Computed values

crystal	space group	case	theory	remark	result	observed
NiAs-type CoSb	P63/mmc	-	r2SCAN+rVV10, from the elastic constants	-	v_L (polycrystal) 5.29 km/s; S-wave velocity V_S of the polycrystalline aggregate 2.94 km/s; Debye temperature (T_D) derived from the elastic tensor 381 K	-
AlRh2Zn	P4/mmm, tetragonal	-	PBEsol	-	polycrystalline longitudinal sound velocity 6.072 km/s; transverse sound velocity v_t of the polycrystalline aggregate 3.326 km/s; θ_D from elastic constants 468.3 K	-
CuKTe2Zn	I-4m2, tetragonal	-	r2SCAN+rVV10	-	formation energy per atom -0.62 eV per atom	-
TaV2 Laves phase	Fd-3m, cubic	+1% (001) biaxial strain	PBEsol	-	mean atomic volume 14.7 Å³/atom	unstrained TaV2 (Fd-3m): volume 15.29 Å³/atom (diffraction)
wurtzite cadmium monosulfide	-	-	PBEsol	without LO-TO splitting	top zone-centre optical mode 298 cm⁻¹	CdS (F-43m): highest zone-centre phonon 246 cm⁻¹ (film, 4.1 nm, 100 K, in situ resonant Raman)
vacancy-ordered double perovskite HfI6Rb2	-	-	r2SCAN+rVV10	-	calculated E_gap 2.35 eV	-
CsO5Ti2Tl	Cm, monoclinic	-	DD-r2SCANH with spin-orbit coupling	-	lowest direct band-to-band transition energy minus band gap in DD-r2SCANH 0.02 eV	-
NaBaAs	P-62m	-	r2SCAN	-	ε_∞ (r2SCAN) 7.77	-
CuF4Li	Cmc21, orthorhombic	-	r2SCAN	-	crystal density 3.53 g cm⁻³; energy above the convex hull of competing phases 62 meV/atom; cohesive energy E_c 3.63 eV per atom	-
Cl9Pb3Sc	R-3, rhombohedral	-	r2SCAN	-	electronic contribution to the dielectric constant 4.00; lowest optical phonon frequency at Γ 4 cm⁻¹; highest Γ-point phonon frequency including LO–TO splitting 328 cm⁻¹	-
Ba3Ni2O12P2	C2/m, monoclinic	-	PBE0	-	net magnetization 0.05 μB/atom	-
NbO10P3	P21/c, monoclinic	-	r2SCAN, of the electrons alone, at long wavelengths	-	optical refractive index 1.599; refractive index anisotropy (Δn) 0.087	-
Cs5Ag2Cl4	P4/mmm	-	r2SCAN, for the best-conducting or the mean polarisation	-	energy of the first plasmon for the polarisation of highest conductivity or averaged over polarisations 2.01 eV	-
AlGePo	R-3m, rhombohedral	-	r2SCAN+rVV10	-	maximum eigenvalue of the hole effective-mass tensor 0.85 m_e; energy separation to the next band at the valence band maximum 0.68 eV; minimum energy separation to the next conduction band for states near the CBM 0.92 eV; minimum energy spacing between the highest and second-highest valence bands near the band edge 0.59 eV; average effective mass of the heavier carrier 0.22 m_e; electron vs. hole anisotropy contrast 22.0	-
NaLaO2 (sodium lanthanum oxide)	R-3m, rhombohedral	-	PET-OMAD-S (machine-learned potential)	-	G_Hill 71.37 GPa; isotropic Young's modulus in the Voigt–Reuss–Hill (VRH) scheme 189.8 GPa; elastic stiffness c11 322.1 GPa; elastic stiffness c12 132.4 GPa; elastic stiffness c13 128.2 GPa; elastic stiffness c33 258.0 GPa	-
CoF6LiNi	P42nm, tetragonal	-	r2SCAN0	-	r2SCAN0 band gap 4.31 eV	-
14H-cadmium diiodide	-	freestanding sheet, 2L	PBE+D3(BJ)	-	energy of cleavage 0.22 J/m^2	-
Sn3Zr5	P63/mcm, hexagonal	-	r2SCAN	-	crystal density 7.40 g cm⁻³; energy above the convex hull of competing phases -29 meV/atom; cohesive energy E_c 5.41 eV per atom; D(E_F) 0.49 per eV per atom	-
NaTaO3 (sodium metatantalate)	R3c, rhombohedral	-	r2SCAN	-	mean atomic volume 11.8 Å³/atom	NaTaO3 (Pnma): volume 12.54 Å³/atom (diffraction)
CoFeMnPt(110) surface	P4mm, tetragonal	4.0 Å slab	PBEsol	-	density of electronic states g(E) within roughly 0.2 eV on either side of the Fermi level 0.651 states/eV per atom; spin polarization near the Fermi level -22.54 %; highest spin moment of any atom 3.579 μ_B	-
AlBNP	P3m1, trigonal	uniaxial ε_[11-20] = +1%, ε_⊥ = 0	PBE	-	reciprocal of the direction-averaged inverse hole effective mass 0.396 m_e; strain energy per atom 1.234 meV/atom; stress along the uniaxial loading direction (positive for tension) 3.518 GPa	-
B2AsSb	R3m	+3% uniaxial strain along [0001], other dimensions held	PBE+D3	-	reciprocal of the direction-averaged inverse hole effective mass 0.231 m_e	-
Cs2I6KLu	Fm-3m, cubic	-	r2SCAN+rVV10, harmonic	-	lowest cell-doubling phonon frequency (r2SCAN, negative if imaginary) -24 cm⁻¹; frequency of the top phonon branch at Γ at the r2SCAN level, ignoring LO-TO splitting 162 cm⁻¹; maximum phonon frequency (dispersion-corrected r2SCAN) 176 cm⁻¹; largest imaginary phonon frequency from dispersion-corrected r2SCAN (given as negative, 0 if none) -24 cm⁻¹; r2SCAN+vdW frequency of the lowest optical mode at Γ (imaginary modes shown as negative) -24 cm⁻¹; r2SCAN+vdW frequency of the octahedral tilting mode (imaginary modes shown as negative) -24.4 cm⁻¹	-
Lu12Ni2Sn3	I4/mmm	-	r2SCAN	-	crystal density 9.98 g cm⁻³; cohesive energy E_c 4.59 eV per atom; D(E_F) 0.493 per eV per atom	-
HgAl2PoTe3	Cm	-	r2SCAN+rVV10	-	crystal density 6.11 g cm⁻³; cohesive energy E_c 2.95 eV per atom	-
Ca3Cl3Sb	Pm-3m, cubic	-	LDA	-	lowest optical phonon frequency at Γ (imaginary shown as negative) 63.44 cm⁻¹	-
ScIn3N4	Pm-3m	-	WC	-	calculated E_gap 0.21 eV	-
MgO2Zn	P3m1, trigonal	ε_[0001] = +4.5%, uniaxial	GW (G0W0@PBE)	-	calculated E_g^dir 3.395 eV	MgO2Zn (alloy, P63mc): band gap 4.5 eV (film)
Mo2PtRh	P4mm, tetragonal	keeping the Ru2RhPt lattice	r2SCAN	-	density of electronic states g(E) within roughly 0.2 eV on either side of the Fermi level 0.540 states/eV per atom; average Fermi velocity 5.513 10⁵ m/s; free-carrier plasma energy averaged over all directions 6.220 eV; Drude ħω_p (ab-plane component) 6.897 eV; Drude plasma frequency for light polarized along c 4.573 eV; ρ × λ (directional average) 9.152 10⁻¹⁶ Ω m²	-
NiO3Rb2	C2/c, monoclinic	-	r2SCAN+U	-	maximum magnetic moment on an individual atom 1.22 μ_B; J_s 0.00 T; lowest energy among non-FM spin configurations, referenced to FM -37 meV per magnetic atom	-
Os4Sb12Sr	Im-3, cubic	-	a learned potential, Reuss's bound at 300 K, on a structure that the potential relaxed and DFT didn't	-	K_R (300 K, MLIP) 106.6 GPa	-
rock-salt TlCl	Fm-3m	-	HSE06	-	calculated E_gap 3.02 eV	TlCl (Pm-3m): band gap 3.2 eV (single crystal, luminescence excitation spectra)